Crystal, Space group, Case, Theory, Remark, Result, experimental value
Mn2CoGa, P4mm, on the lattice of Mn2CoAl, DFT-PBEsol, doubtful, lowest optical-branch frequency at the BZ center (negative for an imaginary mode) 188.9 1/cm, -
In8As7P, F-43m, -, r2SCAN+rVV10, -, splitting of the top two valence bands 0.00 eV, -
Hf₂Pt₃Cu, "P4mm, tetragonal", -, DFT-r2SCAN, -, "plasma energy ħω_p 4.70 eV; square root of the mean-square Fermi velocity 7.07 ×10⁵ m/s; ρ_0λ product 16.4 ×10⁻¹⁶ Ω m²; ħω_p,min 3.89 eV; largest principal value of ω_p 5.06 eV; product of resistivity and electron mean free path along the most favourable axis 14.0 ×10⁻¹⁶ Ω m²", -
CsK₂UF₆, "R3, rhombohedral", -, r2SCAN+U, -, onset of opposite-spin states below the top of the valence band 5.73 eV; onset of opposite-spin states above the bottom of the conduction band 0.04 eV, -
Rb₃Sc(OH)₆, "R3̄c, rhombohedral", electrons, r2SCAN+SOC, -, maximum S²σ/τ at 300 K 3.0 ×10¹⁰ W/(m K² s); maximum S²σ/τ at 600 K 8.2 ×10¹⁰ W/(m K² s); maximum S²σ/τ at 900 K 15 ×10¹⁰ W/(m K² s), -
Ni3RuGe2, Pmc21, -, DFT-r2SCAN, -, Ni 3d orbital occupancy per atom 8.9; centre of gravity of the occupied Ni 3d states with respect to the Fermi energy -1.93 eV; Ru 4d orbital occupancy per atom 7.5; centre of gravity of the occupied Ru 4d states with respect to the Fermi energy -2.53 eV; Ge 4s orbital occupancy per atom 1.4; centre of gravity of the occupied Ge 4s states with respect to the Fermi energy -9.87 eV, -
C₁₂H₁₆Cl₂AuN₄O₂, "P1̄, triclinic", "+1.6% biaxial strain in the (001) plane, other dimensions held", HSE06+D3(BJ), -, calculated band gap E_g 0.00 eV, -
ZnGa2S4, P-42m, S on Ga's site, r2SCAN with HSE06 band edges, -, charge-state transition level (0/-) referenced to the VBM 1.52 eV; charge-state transition level (0/-) under the CBM 1.66 eV; charge-state transition level (-/3-) referenced to the VBM 2.57 eV; charge-state transition level (-/3-) under the CBM 0.61 eV, -
monoclinic HfO2, P21/c, +3% shear strain between [100] and [010], DFT-HSE06, -, calculated min. direct gap 5.762 eV, "unstrained HfO2 (monoclinic, P21/c): smallest direct gap 5.61 eV (powder, 300 K, diffuse reflectance)"
BaCo2N2, I4/mcm, -, DFT-r2SCAN, -, (ρλ)_max (worst transport axis) 178 ×10⁻¹⁶ Ω m², -
ZnZrF₆, "R3̄, rhombohedral", -, DFT-r2SCAN, -, E_above_hull 15 meV atom⁻¹; energy of cohesion 5.04 eV atom⁻¹; density 3.83 g/cm³, -
Ag₂VO(P₂O₇), "P2₁/c, monoclinic", -, DFT-HSE06, -, optical permittivity ε_opt 3.34; refractive index 1.83; birefringence Δn 0.057; sub-gap reflectivity R 0.086; electronic dipole polarizability 17.1 Å³ per formula unit, -
NiTe₂Se₂, "C2/m, monoclinic", -, r2SCAN+rVV10, -, nickel site moment 0.25 μ_B, -
BaC₂O₄, "P1̄, triclinic", -, DFT-r2SCAN, -, mean Bader charge on barium atoms 1.71 e; mean Bader charge on carbon atoms 1.74 e; mean Bader charge on oxygen atoms -1.30 e, -
Zn4Te3Se, P-43m, interstitial Te, r2SCAN+rVV10 with HSE06 band edges, -, N_unpaired (q = +1) 1; N_unpaired (q = 0) 0.00, -
LaAuNiZn, "R3m, rhombohedral", -, DFT-PBEsol, -, electrical resistivity at 300 K 19.2 μΩ·cm, -